First-principles data

HSE06 run on KSbZn (space group No. 194) finished: calculated minimum direct band gap = 1.33 eV
r²SCAN run on Mg2CdZnSe4 (space group I-42m) finished: calculated minimum direct band gap = 2.23 eV
HSE06 run on Bi3InSe6 (space group No. 11) finished: calculated minimum direct band gap = 1.26 eV, calculated fundamental gap including spin–orbit effects = 0.75 eV, calculated Eg^dir (with SOC) = 0.84 eV; vs experimental value: Bi1.5In0.5Se3 (alloy, R-3m): band gap = 0.6 eV (film, optical)
GW (G0W0@r²SCAN) run on SnO (space group Pmn21) finished: calculated minimum direct band gap = 3.23 eV, quasiparticle residue at the top of the valence band = 0.76, renormalisation factor Z at the conduction-band minimum = 0.80, calculated fundamental gap including spin–orbit effects = 2.39 eV, calculated Eg^dir (with SOC) = 3.14 eV; vs experimental value: SnO (P4/nmm): smallest direct gap = 2.27 eV, band gap = 0.7 eV (indirect, approximate)